Calculated properties

With r²SCAN, we obtain for orthorhombic AlScSi [#63] a 11 component of the elastic stiffness tensor in Voigt notation of 219 GPa, a 12 component of the elastic stiffness tensor in Voigt notation of 71.2 GPa, a 13 component of the elastic stiffness tensor in Voigt notation of 45.7 GPa, a 22 component of the elastic stiffness tensor in Voigt notation of 173 GPa, a 23 component of the elastic stiffness tensor in Voigt notation of 42.7 GPa and a 33 component of the elastic stiffness tensor in Voigt notation of 227 GPa.

With DFT-LDA, we obtain for orthorhombic AlSr$_6$Zn [#65] a density of states N(E) averaged over approximately E$_F$ ± 0.2 eV of 0.732 states/eV per atom.

With r2SCAN+D4, we obtain for monoclinic LiO$_8$V$_3$ [#11] (remark: without LO-TO splitting) a highest Γ-point phonon frequency of 1067 cm^-1.

Calculations on rhombohedral Au$_2$BiSn [#160] with r2SCAN+rVV10 yield a bare intraband plasma frequency ħω_p of 7.16 eV, a minimum unscreened ħω_p over polarizations of 6.83 eV, a lowest plasmon energy ħω_pl of 10.41 eV, a plasmonic figure of merit −ε′/ε″ at 633 nm of 0.95, a solar energy absorption of an opaque layer of 23 % and a daylight transmittance of a 10 nm film of 16 %.

Calculations on monoclinic Ga$_{10}$GeO$_{20}$Sr$_3$ [#12] with r²SCAN yield a density of states effective mass for electrons of 0.34 m₀, a CB effective density of states at room temperature of 4.9e+18 per cm³, an energy separation to the next conduction band of 2.01 eV, a valence-band hole effective mass of 4.4 m₀, a density-of-states mass m$_d$* for holes of 8.9 m₀ and an effective valence band density of states (300 K) of 6.6e+20 per cm³.

Calculations on the Nd$_2$S$_3$(101)/Rb$_2$Se(110) heterointerface with r2SCAN+rVV10 with HSE06 band edges (remark: 4f levels left out) yield a valence-band offset (film minus the substrate) of -0.326 eV and a conduction-band offset (film minus the substrate) of -1.53 eV.

Calculations on orthorhombic LaRhSi$_2$ [#63] with r²SCAN yield a lightness (L*) of 74, a redness (a*) of -1, a colour coordinate b* of 4 and a C* value in CIELAB color space of 4.

With r²SCAN, we obtain for orthorhombic CoFO [#31] a bulk elastic modulus of 158 GPa.

Calculations on hexagonal In$_3$LaPd$_2$ [#191] with r²SCAN yield an ε″ (interband, 3 eV) of 12 and an ε″ (interband, 5 eV) of 8.2.

With GGA-PBEsol, we obtain for hexagonal GaGdHg [#194] (+2% uniaxial strain along [1-100], other dimensions held) a calculated energy band gap of 0.00 eV.

Calculations on monoclinic Br$_5$CdGeTl [#15] with r2SCAN+rVV10 yield a formation energy of -0.78 eV atom⁻¹.

Calculations on tetragonal Br$_5$PbTl$_3$ with r2SCAN+rVV10 yield a density of 7.00 g/cm^3. Experiment gives Br5PbTl3 (orthorhombic, P212121) a density of 6.8 g/cm³.

Calculations on hexagonal C$_2$SbSnZr$_4$ [#187] with GGA-PBEsol yield a lowest ω$_{opt}$(Γ) (< 0 if imaginary) of 72.12 cm^-1, a basal-plane resistivity due to electron-phonon scattering at room temperature of 19.74 micro-ohm cm, a c-axis electron-phonon resistivity at room temperature of 53.73 micro-ohm cm, an e-ph coupling constant of 0.469 and a 300 K electron mean free path of 5.959 nm.

Calculations on recoil-free γ-ray resonance absorption by antimony-121 in monoclinic H$_{12}$SbTl$_7$ [#6] with r²SCAN yield a δ(Sb) relative to InSb of -1.24 mm/s, a quadrupolar coupling constant at the Sb nucleus of -2.04 mm/s, a Sb-site V$_{zz}$ of 4.65 ×10²¹ V/m² and an antimony electric field gradient (EFG) asymmetry parameter of 0.44.

With HSE, we obtain for hexagonal BaGaPd$_2$(11$\bar{2}$0) [#194] (8.8 Å film) a density of states N(E) averaged over approximately E$_F$ ± 0.2 eV of 0.453 states/eV per atom.

Calculations on monoclinic BiO$_6$Sr$_2$Y [#12] with HSE yield a conduction-band effective mass of 0.50 m₀.

Calculations on a neutral Co vacancy in Co2RuGa3 [P4/mmm] (Co-rich) with r²SCAN yield an E$_f$ of 0.41 eV.

Calculations on trigonal CaCl$_6$CsDy [#149] with r2SCAN+rVV10 shifted to the HSE06 gap (remark: 4f levels left out) yield a photon energy hν at the 1 per micron onset of direct absorption of 7.06 eV, a calculated blueshift of the absorption onset from the bandgap of 0.06 eV, a photon energy hν at the 10 per micron onset of direct absorption of 7.16 eV, an optical absorption coefficient for vertical transitions at a wavelength of 589 nm of 0.00 per μm and a photovoltaic efficiency limit of a 0.5 μm film from direct optical transitions of 0.0 %.

With r²SCAN, we obtain for La4Ru2Rh [Fdd2] a ⟨q$_{Bader}$⟩(La) of 1.15 e, a ⟨q$_{Bader}$⟩(Ru) of -1.53 e and a ⟨q$_{Bader}$⟩(Rh) of -1.52 e.

Calculations on tetragonal AlIn$_3$Sb$_4$ [#121] with GGA-PBEsol (remark: doubtful: differences from other cells or methods may come from unequal k-meshes, smearings or other settings) yield a coefficient of linear expansion at room temperature averaged over the three principal axes of 4.228 ppm/K and a heat-capacity-weighted average of the mode Grüneisen parameters at room temperature of 0.482.

Calculations on amorphous Ti91Bi9 oxide with r2SCAN+rVV10 (remark: a learned potential made the glass) yield a high-frequency dielectric constant ε$_∞$ of 5.65 and a static permittivity ε$_s$ of 33.2.

With r²SCAN, we obtain for rhombohedral B$_4$Ga$_3$NdO$_{12}$ [#155] an average vibrational frequency of the neodymium atoms of 135 cm^-1, an average vibrational frequency of the gallium atoms of 233 cm^-1, an average vibrational frequency of the boron atoms of 904 cm^-1 and an average vibrational frequency of the oxygen atoms of 525 cm^-1.

Calculations on triclinic C$_{16}$H$_{14}$N$_2$O$_2$S [#2] with r2SCAN+rVV10 yield a NN C–H separation of 1.08 Å, a NN C–O separation of 1.23 Å, a NN C–N separation of 1.33 Å, a C–C nearest-neighbor distance of 1.36 Å and a NN C–S separation of 1.75 Å.

With r²SCAN, we obtain for tetragonal As$_4$Ca$_2$Cu$_3$Mg [#115] a real relative permittivity (n² − k²) at 633 nm of 10 and an Im(ε) at 633 nm of 6.2.

Calculations on Be4Te3O [P-43m] with rVV10 (remark: without LO-TO splitting) yield a highest Γ-point phonon frequency of 546 cm^-1.

Calculations on orthorhombic InS$_4$Sc$_6$ [#63] with r²SCAN yield a ħω_p of 2.2 eV, a root mean square electron velocity on the Fermi surface of 0.26 ×10⁶ m/s, a Fermi-level density of states g(E$_F$) summed over spin of 0.51 per eV per atom, a λ$_{ep}$ of 0.38, a transport electron-phonon coupling constant of 0.41 and a phonon energy ħω where cumulative λ$_{tr}$(ω) reaches λ$_{tr}$/2 of 19 meV.

Calculations on CaIrRuGe2 [I-4m2] (on the lattice of CaCoRuGe2) with PET-OMat-S (machine-learned potential) yield a lowest ω$_{opt}$(Γ) (< 0 if imaginary) of 119.8 cm^-1.

Calculations on α-CuInSe$_2$ with optB88-vdW yield a modulus of elasticity in shear (isotropic) of 20.1 GPa, a polycrystalline elastic modulus E of 53.7 GPa, an isotropic Poisson ratio ν of 0.338, a c$_{11}$ of 70.5 GPa, a c$_{12}$ of 47.3 GPa and a c$_{13}$ of 47.3 GPa. Measurements on CuInSe2 (I-42d) find a shear modulus of 21.81 GPa (polycrystal, 295 K, from pulse-echo speeds of sound), a Young's modulus of 68.8 GPa (chalcopyrite, ultrasound) and a Poisson's ratio of 0.35 (polycrystal, 295 K, from pulse-echo speeds of sound).

Calculations on orthorhombic AsInSr [#62] with HSE06 + spin-orbit coupling yield an intrinsic carrier concentration at room temperature of 1.3e+20 per cm³, an intrinsic carrier concentration at 600 K of 1.6e+20 per cm³ and an intrinsic carrier concentration at 900 K of 2.2e+20 per cm³.

Calculations on cubic Al$_3$HoO$_8$Pb$_2$ [#224] with r²SCAN yield a bulk modulus divided by modulus of rigidity of 2.08, a speed of sound (longitudinal) of 5.37 km/s, a shear-wave speed c$_s$ of 2.91 km/s, a v$_m$ of 3.24 km/s, a θ$_{Debye}$ of 392 K and a κ$_{min}$ of 1.0 W m-1 K-1.

Calculations on NdHo3S6 [P21/m] (at 600 K) with r²SCAN yield a cubic-to-harmonic force ratio in percent at classical thermal displacements of 24, a four-phonon percentage of the total scattering rate of heat-carrying phonons of 8 and a tunnelling contribution as a percentage of thermal conductivity of 15.

With GGA-PBEsol, we obtain for monoclinic Ba$_4$InSb$_4$Tl$_3$ [#8] a cell volume per atom of 36.9 Å³/atom.